orthorhombic Cs$_{3}$RbAu$_{4}$ [Pmmm, no. 47] by r2SCAN -> V/N 37.9 A^3/atom
cubic MgYCu$_{2}$ [Fm$\bar{3}$m, no. 225] by PBEsol -> V/N 17.6 A^3/atom
UO2(SeO3) [P21/m] by r2SCAN+rVV10 -> V/N 14.8 A^3/atom [experiment: volume = 15.22 Å³/atom (diffraction)]
trigonal Ga$_{4}$NP$_{2}$As [P3m1, no. 156], P3m1 site ordering, fraction of unlike pairs = 10% by PET-OMAD-S (machine-learned potential) -> V/N 18.4 A^3/atom
orthorhombic SiGe [Fmmm, no. 69], under an applied pressure of 1 GPa by GFN1-xTB (tight binding) -> V/N 23.9 A^3/atom
La2YMgC [P4/mmm] by r2SCAN -> V/N 28.3 A^3/atom
orthorhombic aluminium tetraoxycarbide (Al$_{4}$CO$_{4}$) [Cmc2$_{1}$, no. 36], [100] axis strained uniaxially by +0.5% by r2SCAN -> V/N 12.4 A^3/atom [experiment: unstrained Al4CO4 (Cmc21): volume = 12.46 Å³/atom (diffraction)]
alpha-Ga2O3 [R-3c], +1% biaxial strain in the (10-10) plane by GFN1-xTB (tight binding) -> V/N 10.5 A^3/atom [experiment: unstrained Ga2O3 (C2/m): volume = 10.44 Å³/atom (273 K, diffraction)]
monoclinic Mg$_{2}$B$_{3}$ [C2/m, no. 12] by PBEsol -> V/N 13.2 A^3/atom
monoclinic ZrNbSe$_{4}$ [P2/m, no. 10], [001] axis strained uniaxially by +1.5% by r2SCAN+rVV10 -> V/N 23.9 A^3/atom
orthorhombic Ni$_{5}$PdCu$_{6}$ [Immm, no. 71] by r2SCAN -> V/N 11.3 A^3/atom
triclinic CaAg$_{2}$ZnF$_{8}$ [P$\bar{1}$, no. 2] by r2SCAN -> V/N 14.3 A^3/atom